Computed values

[LAK] CoFeMn2Y2Ge4 (space group C222, orthorhombic): calculated Eg = 0.00 eV
[r2SCAN] CuLa2LiO2S2 (space group P-4m2, tetragonal): calculated Eg = 2.42 eV
[LDA] C6N6S3 (space group P21/m, monoclinic): calculated Eg = 1.11 eV
[vdW-DF-cx] rock-salt sodium fluoride (space group Fm-3m, cubic): calculated Eg = 6.38 eV; vs measured: band gap = 11.5 eV (approximate)
[HSE06] Zn3LaSb3 (space group P63/mmc, hexagonal): calculated Eg = 0.25 eV
[HSE06] C15H10Cl2N2O2 (space group P-1, triclinic): calculated Eg = 2.80 eV
[HSE06] Rb8O3F2 (space group C2/m, monoclinic): calculated Eg = 1.91 eV
[r2SCAN] LaAuZnBi2 (space group P3m1): calculated Eg = 0.00 eV
[HSE06] GaIn3O6 (space group Cmc21, orthorhombic): calculated Eg = 2.24 eV
[HSE06] LiAlS2 (lithium aluminum disulfide) (space group Pna21, orthorhombic): calculated Eg = 5.32 eV
[r2SCAN+rVV10] BiLaLi2Se4 (space group P2/m, monoclinic): calculated Eg = 1.71 eV
[HSEsol] Sn2RbBr5 (space group I4/mcm, tetragonal): calculated Eg = 2.96 eV; vs measured: band gap = 3.08 eV (powder, diffuse reflectance)